DFT results

Task: estimate the r2SCAN meta-GGA result for CaFe3Si2 in P6/mmm.
Answer: volume 14.6 Å3/atom

Task: estimate the r2SCAN meta-GGA result for Sc2MgMn in P4/mmm.
Answer: volume 21.4 Å3/atom

Task: estimate the HSE06 hybrid DFT result for MgIn2As2 in P6_3/mmc.
Answer: volume 24.8 Å3/atom

Q: What does GGA-PBEsol give for InAl3Sb4 in P3m1?
A: The volume is 30.4 Å3/atom.

Task: estimate the r2SCAN meta-GGA result for orthorhombic LaScO3 in Pnma (biaxial ε∥ = +0.8%, (001) plane).
Answer: volume 13.4 Å3/atom
When unstrained LaScO3 (Pnma) is measured, the volume is 13.31 Å³/atom (diffraction).

Q: What does HSE06 hybrid DFT give for TaAlCo4 in F-43m?
A: The volume is 11.7 Å3/atom.

Task: estimate the MS-B86bl result for ordered Ba0.5Sr0.5AgZn in P-3m1.
Answer: volume 28.0 Å3/atom

Q: What does r2SCAN meta-GGA give for AlWO4 in C2/m?
A: The volume is 9.9 Å3/atom.
Measurements on it find a volume of 9.78 Å³/atom (diffraction).

Task: estimate the r2SCAN meta-GGA result for TlAg2RuF8 in P2/m.
Answer: volume 15.4 Å3/atom

Task: estimate the PET-MAD-S 1.6 (machine-learned potential) result for Cs2LiGaF6 in Fm-3m.
Answer: volume 15.5 Å3/atom
As measured, Cs2LiGaF6 (P-3m1) has a volume of 17.20 Å³/atom (diffraction).

Task: estimate the r2SCAN meta-GGA result for CaMnSiCO6 in R3.
Answer: volume 12.0 Å3/atom

Q: What does r2SCAN meta-GGA give for La4N2BrCl in P-6m2?
A: The volume is 22.7 Å3/atom.

Q: What does DFT-LDA give for K2YBiS4 in P2/m (uniaxial strain ε = +2.25% along [100])?
A: The volume is 25.3 Å3/atom.

Q: What does PET-MAD-S 1.6 (machine-learned potential) give for GeSc2S4 in C2/m?
A: The volume is 21.5 Å3/atom.

Q: What does r2SCAN meta-GGA give for Ca2LaAg2Ge2 in R-3m?
A: The volume is 24.4 Å3/atom.

Q: What does r2SCAN meta-GGA give for Co4RhPt3 in C2/m?
A: The volume is 13.2 Å3/atom.

Task: estimate the HISS+SOC result for ordered InP0.5As0.5 in C2/m.
Answer: volume 21.4 Å3/atom

Q: What does GGA-PBEsol give for Y2ZrIr3 in P4/mmm (biaxial ε∥ = -2%, (001) plane)?
A: The volume is 18.3 Å3/atom.

Q: What does r2SCAN+rVV10 give for LiTlS2 in P-3m1?
A: The volume is 19.7 Å3/atom.

Task: estimate the r2SCAN meta-GGA result for LiLaPd2Ge2 in P-3m1.
Answer: volume 18.7 Å3/atom

Task: estimate the r2SCAN+rVV10 result for Cs3SrPu2Br9 in P-3m1.
Answer: volume 40.7 Å3/atom

Task: estimate the r2SCAN meta-GGA result for HfTiInC in P-3m1.
Answer: volume 16.4 Å3/atom

Task: estimate the r2SCAN meta-GGA result for Na3Mg2SbO6 in C2/m.
Answer: volume 11.0 Å3/atom

Task: estimate the r2SCAN+U+rVV10 result for CsKCo2Cl8 in P-1.
Answer: volume 29.6 Å3/atom

Q: What does HSE06+D3 give for CdPo in F-43m?
A: The volume is 36.4 Å3/atom.
In the lab, it shows a volume of 37.01 Å³/atom (diffraction).

Q: What does AM05 give for Cu2MnIn in Fm-3m?
A: The volume is 14.1 Å3/atom.
In experiments on it, the volume is 14.80 Å³/atom (diffraction).

Task: estimate the GGA-PBEsol result for NaBa4CuC2O10 in I-42m.
Answer: volume 14.2 Å3/atom

Q: What does r2SCAN meta-GGA give for Pt2In in P63/mmc (+2% biaxial strain in the (0001) plane)?
A: The volume is 17.4 Å3/atom.

Q: What does r2SCAN meta-GGA give for Sn3SeSTe in C2/c?
A: The volume is 28.0 Å3/atom.

Task: estimate the GGA-PBEsol result for CaGeS2 in Fd-3m.
Answer: volume 21.1 Å3/atom

Q: What does r2SCAN+SOC give for CaPdF5 in C2/c?
A: The volume is 15.3 Å3/atom.

Q: What does r2SCAN meta-GGA give for Ba3In2Ge2 in C2/m?
A: The volume is 34.1 Å3/atom.